HISS run on hexagonal strontium nickelate finished: calculated bandgap energy = 3.76 eV
r2SCAN run on Cr2Mn3Ga (space group P4/mmm, no. 123) finished: calculated bandgap energy = 0.00 eV
revTPSS run on β-tellurium trioxide, -1.6% uniaxial deformation along [0001] finished: calculated bandgap energy = 1.81 eV [measured: unstrained TeO3 (VF3-type rhombohedral (phase I, beta-TeO3), R-3c): band gap 3.25 eV (powder)]
DD-r2SCANH run on Cd3MgS4 (space group R3m) finished: calculated bandgap energy = 2.94 eV
HSE06 run on LiSrAs (space group Pnma, no. 62) finished: calculated bandgap energy = 1.69 eV
HSE06+D3(BJ) run on P4SeO7 (space group P-1, no. 2), at 2 GPa finished: calculated bandgap energy = 4.17 eV
r2SCAN run on Ba5Sr7Ca (space group C2/m, no. 12) finished: calculated bandgap energy = 0.00 eV
r2SCAN run on Au3Sb2 (space group P-3m1, no. 164) finished: calculated bandgap energy = 0.00 eV